Calculations on the (110) surface of In2GeSe4 (#12) (top layer Se, then In, from the bulk band edges) with r²SCAN+rVV10 yield a surface IP of 5.14 eV.
With SevenNet-l3i5 (machine-learned potential), we obtain for KScBi2O6 (#146) (R3 ordering, 25% unlike pairs) an average volume per atom of 14.8 Å³/atom.
With r²SCAN+U, we obtain for CuIn2GeO6 (P1) a nearest-neighbour bond length d(Ge–O) of 1.84 angstrom, a nearest-neighbour bond length d(Cu–O) of 1.95 angstrom and a nearest-neighbour bond length d(In–O) of 2.08 angstrom.
With r2SCAN meta-GGA, we obtain for V5Si (#65) a reflectance dip wavelength of 580 nm and a dip reflectivity R_dip of 51 %.
Calculations on ThPd2Si2 (#139) with PBEsol + spin-orbit coupling yield an RMS Fermi speed of 0.58 ×10⁶ m/s, an Allen–Dynes logarithmically averaged phonon energy of 15 meV, an Allen–Dynes root-mean-square phonon frequency ω2 of 21 meV, an EPC constant λ × second moment of the phonon energy ⟨ω²⟩ of 160 meV², a phonon energy at which the cumulative electron-phonon coupling λ(ω) reaches half its total of 13 meV and a maximum phonon energy of 52 meV.
With DFT (PBEsol), we obtain for LiNa2BiCl6 (#146) a static dielectric constant ε0 of 12.8.
Calculations on CaMn2NAs (#63) with DFT-LDA (remark: not the ground state) yield a magnetic moment per atom of 0.51 μ_B/atom.
Calculations on CuP2 (P21/c) (on the r2SCAN structure) with DD-r²SCANH with spin-orbit coupling yield a computed energy gap of 1.35 eV. Experimentally, it has a band gap of 1.51 eV (optical absorption edge at room temperature).
Calculations on AgHg2GaSe4 (I-42m) with r²SCAN+rVV10 (remark: may be too low, without LO-TO splitting) yield a highest phonon frequency ω_max of 247 cm^-1.
With r²SCAN shifted to the HSE06 gap, we obtain for AgCuHfSe3 (#63) a zero-frequency electronic refractive index of 3.33, an ε_inf of 11.1, a refractive index at 589 nm of 4.06, a birefringence in the long-wavelength limit of 0.355, a double refraction for 589 nm light of 1.000 and a lowest photon energy with direct absorption coefficient α_dir ≥ 1 μm⁻¹ of 1.11 eV.
With r2SCAN meta-GGA, we obtain for TaNb3(PO4)6 (#146) an effective density of states for holes at T = 300 K of 4.8e+20 per cm³ and a separation of the two highest valence bands in the VBM spin channel of 0.01 eV.
Calculations on I4/mmm CaO2(001) on Pmc21 AlGaN2(010) [wurtzite (10-10)] with r²SCAN+rVV10 yield a work per unit area to separate the interface into two free surfaces of 1.62 J m⁻², a shortest nearest-neighbor distance across the interface of 1.50 angstrom and a dipole-induced potential shift at the interface of -0.41 eV.
With diffusion Monte Carlo on cohesion (with LDA's fixed nodes), we obtain for Ba2MgH6 (#164) a DMC atomization energy per atom of 2.74 eV atom⁻¹.
With r2SCAN meta-GGA, we obtain for langasite-type BNGS a NLO coefficient d_powder of 0.89 pm/V, a largest nonlinear optical coefficient d with fundamental and second harmonic polarised in the same direction of 1.29 pm/V and a Miller's ratio of 0.066 pm/V.
Calculations on KZnAs (#187) with WC (remark: doubtful: the result may owe much to the strain of another method's geometry) yield a computed energy gap of 0.17 eV.
With r²SCAN+rVV10, we obtain for CsHgBr3 (#221) a shear modulus μ of 11.7 GPa, a modulus of elasticity of 31.1 GPa, a Poisson's coefficient ν of 0.33, a theoretical density of 5.57 g/cm3, a bulk modulus of elasticity of 31.0 GPa and a universal anisotropy index A^U of 0.14.
Calculations on cesium tetrachlorochromate(II) (#64) with r²SCAN + spin-orbit coupling yield a magnetic anisotropy constant K of 0.00 MJ/m³, an E_MAE of 0.00 meV per magnetic atom and a magnetization due to electron spin of 0.21 T.
Calculations on RbGaThBr6 (#163) with r²SCAN+rVV10 yield a basal-plane hole effective mass of 16 mₑ and a mh* (∥ c) of 29 mₑ.
Calculations on InGa2Te4 (#121) with r²SCAN+rVV10 yield a ρ × λ (worst axis) of 83.3 ×10⁻¹⁶ Ω m².
With r²SCAN+rVV10 with HSE06 band edges, we obtain for K on Ra's site in Ra2SrSe3 (P-3m1) (in the growth that favours it most) (remark: further charges may be stable) a formation energy E_f of the defect with charge +1 for a Fermi level at the top of the valence band of 1.18 eV, a formation energy E_f of the defect with charge 0 for a Fermi level at the top of the valence band of 0.85 eV and a formation energy E_f of the defect with charge -1 for a Fermi level at the top of the valence band of 1.34 eV.
With r²SCAN+rVV10, we obtain for amorphous titanium aluminum oxide (Ti0.51Al0.49O1.755) (remark: a learned potential made the glass) a glass-limit thermal conductivity at 300 K from Cahill's formula of 1.4 W/(m·K), a high-temperature minimum thermal conductivity (Cahill model) of 1.7 W/(m·K), a longitudinal sound velocity of 7.37 km/s and a transverse acoustic velocity of 3.94 km/s.
With r²SCAN + spin-orbit coupling, we obtain for n-type carriers in zinc telluride a largest ratio of power factor to scattering time at 300 K of 11 ×10¹⁰ W/(m K² s), a largest ratio of power factor to scattering time at 600 K of 41 ×10¹⁰ W/(m K² s) and a largest ratio of power factor to scattering time at 900 K of 88 ×10¹⁰ W/(m K² s).
Calculations on the dilute limit of Sb doping in ZrCuSiP (#129) with r2SCAN meta-GGA (remark: it replaces Si) yield a solution enthalpy at the solid solubility limit of 1.02 eV and a change in volume on solute incorporation of 9.6 Å³ per solute atom.
With r2SCAN meta-GGA, we obtain for Tl3H2F (Immm) (at 1.5 GPa) (remark: doubtful: two programs disagree under PBEsol) a b-axis lattice constant of 5.353 angstrom and a lattice constant c of 11.48 angstrom.
Calculations on AgSn (#194) with r2SCAN meta-GGA yield a bare Drude plasma energy of 7.76 eV, a smallest eigenvalue of the unscreened plasma frequency tensor of 7.16 eV, a ħω of the lowest plasmon of 5.24 eV, a negative of the ratio of the real to the imaginary part of the permittivity at 633 nm of 1.9, a solar-weighted absorptance of an optically thick sample of 17 % and a T_lum (film thickness 10 nm) of 22 %.
Calculations on MgFeV(P2O7)2 (#1) with r²SCAN+U yield an avg. Bader vol. (Mg) of 5.5 Å3, an avg. Bader vol. (Fe) of 7.7 Å3, an avg. Bader vol. (V) of 8.1 Å3, an avg. Bader vol. (P) of 2.8 Å3 and an avg. Bader vol. (O) of 15.8 Å3.
Calculations on the (100) surface of Cs4Au4InBi (#82) with r2SCAN meta-GGA yield a surface energy γ of 0.18 J m⁻².
With r2SCAN meta-GGA, we obtain for KNaRuF6 (#163) a magnetic moment per atom of 0.22 μ_B/atom.
Calculations on K3PS3 (P213) with r²SCAN+rVV10 yield an electron effective mass of 4.30 mₑ.
With HSE06 hybrid DFT, we obtain for Bi2SbTe (#166) an electronic DOS in a window of about ±0.2 eV centered on the Fermi energy of 0.585 states/eV per atom and a Fermi-surface average of vF of 10.90 10⁵ m/s.
Calculations on IrPtZn4Si2 (#187) with r2SCAN meta-GGA yield an imaginary part of the interband dielectric function at 3 eV of 16 and an imaginary part of the interband dielectric function at 5 eV of 10.
With r2SCAN meta-GGA, we obtain for Ru4Zn3 (I4/mmm) a density of states at the Fermi level of 0.59 per eV per atom.